First-principles data

Calculations on Mg2Si in Fm-3m with PET-OMAD-S (machine-learned potential) yield a V/N of 21 Å3/atom. As measured, it has a volume of 21.22 Å³/atom (diffraction). With r²SCAN+U+rVV10, we obtain for TlNiCl$_3$ in Pnma, #62 a V/N of 23 Å3/atom. With r2SCAN, we obtain for YbRhIn$_4$ in Pmma, #51 a V/N of 23 Å3/atom. Calculations on γ-MoC in P-6m2 with PET-OMat-S (machine-learned potential) yield a V/N of 10 Å3/atom. With r²SCAN+rVV10, we obtain for BaB$_2$O$_4$ in P2$_1$/c, #14 a V/N of 11 Å3/atom. In the lab, BaB2O4 (R3c) shows a volume of 13.73 Å³/atom (293 K, diffraction). With PET-OMAD-S (machine-learned potential), we obtain for ordered Cd$_{0.5}$Hg$_{0.5}$S in P3m1, #156 (at a pressure of 6 GPa) a V/N of 23 Å3/atom. With rVV10, we obtain for beta-brass (CuZn) a V/N of 13 Å3/atom. As measured, it has a volume of 12.77 Å³/atom (diffraction). With r2SCAN, we obtain for Mg5Ga3 in C2/m a V/N of 20 Å3/atom. Calculations on B2 RhAl in Pm-3m (at 3 GPa) with AM05 yield a V/N of 13 Å3/atom. With PBE, we obtain for La2MgIr in Fm-3m a V/N of 26 Å3/atom. With r2SCAN, we obtain for RbBF4 in F-43m a V/N of 17 Å3/atom. When RbBF4 (Pnma) is measured, the volume is 15.61 Å³/atom (diffraction). Calculations on Ta4GeAs3 in Pmmn (no spin) with r2SCAN yield a V/N of 18 Å3/atom. Calculations on ordered MgSe$_{0.5}$S$_{0.5}$ in I-42d, #122 with HSEsol yield a V/N of 24 Å3/atom. Calculations on Cr2MoO6 in P42/mnm with PBE yield a V/N of 10 Å3/atom. With non-SCC DFTB (tight binding), we obtain for alpha-quartz SiO$_2$ a V/N of 12 Å3/atom. Experimentally, it has a volume of 12.57 Å³/atom (diffraction). With HSE06, we obtain for EuCuScTe$_3$ in Cmcm, #63 a V/N of 28 Å3/atom. Calculations on rhombohedral BaTiO$_3$ (+1.5% biaxial strain parallel to (0001)) with PET-OMAD-S+D3(BJ) (machine-learned potential) yield a V/N of 13 Å3/atom. Experimentally, unstrained BaTiO3 (R3m) has a volume of 12.84 Å³/atom (diffraction). Calculations on KMgAs in P4/nmm, #129 with r²SCANh yield a V/N of 27 Å3/atom. With r2SCAN, we obtain for HgTaS$_2$ in P-6m2, #187 a V/N of 23 Å3/atom. Calculations on Mn2Ge3O8 in C2/m with r²SCAN+U+rVV10 yield a V/N of 11 Å3/atom. With r2SCAN, we obtain for Ir$_3$Te$_5$Se in R3, #146 a V/N of 24 Å3/atom. With PET-OMat-S (machine-learned potential), we obtain for ordered EuSe$_{0.5}$Te$_{0.5}$ in P4/mmm, #123 a V/N of 32 Å3/atom. With PBE, we obtain for Y$_2$ScB$_4$N in R-3m, #166 a V/N of 12 Å3/atom. With PBE, we obtain for calcite CaCO$_3$ in R-3c, #167 a V/N of 13 Å3/atom. Experiment gives it a volume of 12.27 Å³/atom (diffraction). With PBE+D3(BJ), we obtain for NaCl-type BaTe a V/N of 42 Å3/atom. In the lab, it shows a volume of 42.62 Å³/atom (diffraction). With r²SCAN+U, we obtain for paraelectric hexagonal YMnO$_3$ a V/N of 12 Å3/atom. When YMnO3 (P63cm) is measured, the volume is 12.52 Å³/atom (200 K, diffraction). With PBEsol, we obtain for RuAuGe2 in Pmn21 a V/N of 16 Å3/atom. With r²SCANh, we obtain for CsNbN$_2$ in I-42d, #122 a V/N of 21 Å3/atom. With r²SCAN+rVV10, we obtain for BaRhH$_2$ in Cmcm, #63 a V/N of 17 Å3/atom. With r2SCAN, we obtain for FeRh$_3$ in P6$_3$/mmc, #194 a V/N of 13 Å3/atom. With PBEsol, we obtain for YAl$_2$N$_3$ in P-3m1, #164 a V/N of 10 Å3/atom. Calculations on KGeClF$_2$ in P2$_1$/m, #11 with r²SCAN+rVV10 yield a V/N of 21 Å3/atom.